Simulation summary

V<sub>2</sub>RhIr in Cmmm | r2SCAN | bulk modulus K 252 GPa
Th2GaSi3 in Imm2 | r2SCAN | bulk modulus K 107 GPa
BiOsSe in P2<sub>1</sub>/c | r2SCAN | bulk modulus K 131 GPa
CaCo3Rh3As4 in P-6m2 | r2SCAN | bulk modulus K 159 GPa
MgZrRh in Pnma | r2SCAN | bulk modulus K 113 GPa
SiN2 in Pa-3 | r2SCAN | bulk modulus K 351 GPa; vs experimental value: bulk modulus 354 GPa
Mg<sub>3</sub>Pt<sub>2</sub>In<sub>2</sub> in R-3m, constrained to the Mg<sub>3</sub>Ni<sub>2</sub>In<sub>2</sub> lattice | HSE06 | bulk modulus K 132 GPa
Ag<sub>2</sub>GeSiS<sub>4</sub> in Pmn2<sub>1</sub> | r2SCAN | bulk modulus K 47 GPa
MgScVS<sub>4</sub> in Imma | r2SCAN | bulk modulus K 79 GPa
SrLaTe2 in P-3m1 | r2SCAN+rVV10 | bulk modulus K 47 GPa
CaLaMg<sub>2</sub>Au<sub>4</sub> in R-3m | r2SCAN | bulk modulus K 60 GPa
FeIr<sub>2</sub>Zn in P4/mmm | r2SCAN | bulk modulus K 247 GPa
K<sub>8</sub>NaLi<sub>3</sub>P<sub>4</sub> in Imm2 | PET-OMat-S+D3(BJ) (machine-learned potential) | bulk modulus K 20 GPa
Ti<sub>4</sub>Mn<sub>2</sub>Ga<sub>5</sub> in P2/m | r2SCAN | bulk modulus K 109 GPa
TiV<sub>3</sub>Al<sub>2</sub>C<sub>2</sub> in P3m1 | r2SCAN | bulk modulus K 175 GPa
LiSn(NH2)3 in P21/c | r2SCAN+rVV10 | bulk modulus K 13 GPa
LaIrBN in P4/nmm | r2SCAN | bulk modulus K 192 GPa
La<sub>6</sub>In<sub>5</sub>Sn in Cmmm | r2SCAN | bulk modulus K 51 GPa
ZrSi<sub>3</sub>S<sub>8</sub> in P2<sub>1</sub>/c | r2SCAN+rVV10 | bulk modulus K 23 GPa
HoNiIn in P-62m | r2SCAN | bulk modulus K 96 GPa
C3H4CdIN3S in P21/c | r2SCAN+rVV10 | bulk modulus K 12 GPa
YPt2Cu3 in Imm2 | r2SCAN | bulk modulus K 143 GPa
La<sub>2</sub>BiO<sub>5</sub> in C2 | r2SCAN | bulk modulus K 93 GPa
NbCu3 in Pm-3m, on the lattice of NbRu3 | MACE-MPA-0 (machine-learned potential) | bulk modulus K 106 GPa